Computed values

Compound & Symmetry & Case & Functional & Remark & Result & measured \\
\hline
BaMn$_2$P$_2$O$_8$ & C2 & - & r²SCAN+U & - & net magnetization 0.00 μ_B/atom & - \\
La2PSe & R-3m & - & HSE06 & - & electronic DOS in a window of about ±0.2 eV centered on the Fermi energy 0.329 states/eV per atom; mean Fermi velocity ⟨v$_F$⟩ 7.212 10⁵ m/s & - \\
Nb$_6$Mg$_3$O$_{11}$ & P$\bar{3}$m1 & electrons in the conduction band & r²SCAN + SOC & The undoped crystal's own electrons and holes change the coefficient by 10 μV/K or more up to 10¹⁹ per cm³ at 600 K and up to 10²⁰ at 900 K, and the second set's often at heavier doping and lower temperature too. Those values hang on the gap, and on giving electrons and holes the same relaxation time. r2SCAN usually makes a gap too narrow. HSE06 gives these bands a gap of 1.20 eV & Seebeck coefficient S at T = 600 K and doping concentration 1e+18 cm⁻³ -163 μV K⁻¹; Seebeck coefficient S at T = 600 K and doping concentration 1e+19 cm⁻³ -415 μV K⁻¹; Seebeck coefficient S at T = 600 K and doping concentration 1e+20 cm⁻³ -308 μV K⁻¹; Seebeck coefficient S at T = 600 K and doping concentration 1e+21 cm⁻³ -121 μV K⁻¹ & - \\
K$_2$GeI$_6$O$_{18}$ & R$\bar{3}$ & - & r2SCAN & - & volume 15.2 Å^3/atom & volume 15.11 Å³/atom (diffraction) \\